CsCl-type IrAl
functional: revPBE+D3
energy of formation: -1.00 eV/atom
experiment: formation enthalpy = -185 kJ/mol (by direct synthesis calorimetry)

C13H14CdCl2N2 in P2/c
functional: r2SCAN+rVV10
bulk modulus: 19 GPa

NaCeTi2O6 in R32, No. 155
functional: r2SCAN+U
site moments (Ce): 0.90 μB

VPd in P4/mmm, No. 123
functional: PBEsol
lowest optical phonon at the zone centre (negative if imaginary): 169.3 cm⁻¹
resistivity from phonons at 300 K (in the basal plane): 17.67 μΩ cm
resistivity from phonons at 300 K (along c): 13.62 μΩ cm
electron-phonon coupling constant λ: 0.405
electrons' mean free path at 300 K: 5.049 nm